First-principles data

Q: What does LDA give for the (013) surface of RuTi3 (Immm, orthorhombic)?
A: The work function is 3.95 eV.

In experiments on CaNb2O6 (Pbcn), the formation enthalpy is -2664 kJ/mol (powder, 298.15 K).
Task: estimate the r²SCAN0 result for fersmite (CaNb2O6).
Answer: energy of formation -3.16 eV/atom

Task: estimate the r2SCAN result for Sr3Ga2O6 (I4/mmm) (remark: without LO-TO splitting).
Answer: top optical phonon 652 cm-1

Q: What does a dielectric-dependent hybrid + SOC give for a β-Al1.25In0.25Ga0.5O3/β-Ga1.75In0.25O3 heterostructure grown on β-Ga2O3(−201) (remark: this method failed a lab check: barrier for holes)?
A: The hole barrier from the first layer into the second is -0.293 eV.

Q: What does PBEsol give for FeNbP (F-43m, cubic)?
A: The elastic constant C44 is 112.5 GPa, the Poisson's ratio (Hill average) is 0.288, the longitudinal speed of sound in a polycrystal is 7.287 km/s, the transverse speed of sound in a polycrystal is 3.977 km/s and the elastic Debye temperature is 549.7 K.

Q: What does r2SCAN give for B4Sc3Zn (P-6m2, hexagonal)?
A: The density is 4.04 g/cm³, the energy above competing phases is 89 meV/atom, the cohesive energy is 5.48 eV/atom and the states at Fermi level is 0.53 per eV per atom.

Task: estimate the r2SCAN result for La3Ni2Al3 (Cmcm).
Answer: interband ε2 (3 eV) 11 and interband ε2 (5 eV) 5.8

Task: estimate the r2SCAN result for Hf3Ta2NbC6 (P-3m1).
Answer: density 12.51 g/cm³, mean distance to the nearest neighbour 2.258 Å, lattice constant a 3.212 Å, lattice constant c 15.79 Å and mean distance from the Hf site to its 6 nearest neighbours 2.301 Å

Task: estimate the r2SCAN result for TaCu2Zn (P4mm).
Answer: plasma frequency 6.22 eV, rms Fermi velocity 6.43 ×10⁵ m/s, resistivity times mean free path 8.44 ×10⁻¹⁶ Ω m², lowest plasma frequency 5.85 eV, highest plasma frequency 6.40 eV and resistivity times mean free path along best axis 7.91 ×10⁻¹⁶ Ω m²

Task: estimate the r2SCAN result for LaAgSn2 (P4/nmm).
Answer: mean Bader basin volume (La) 23.4 Å³, mean Bader basin volume (Ag) 21.6 Å³ and mean Bader basin volume (Sn) 30.7 Å³

Task: estimate the r2SCAN result for AlPt2Y2 (C2/c, monoclinic).
Answer: elastic constant (C46) 8.5 GPa

Task: estimate the r2SCAN result for F4HgRa (C2/c, monoclinic).
Answer: energy above hull 24 meV/atom, cohesive energy 3.73 eV/atom, density 7.28 g/cm³ and formation energy with spin-orbit coupling -2.809 eV/atom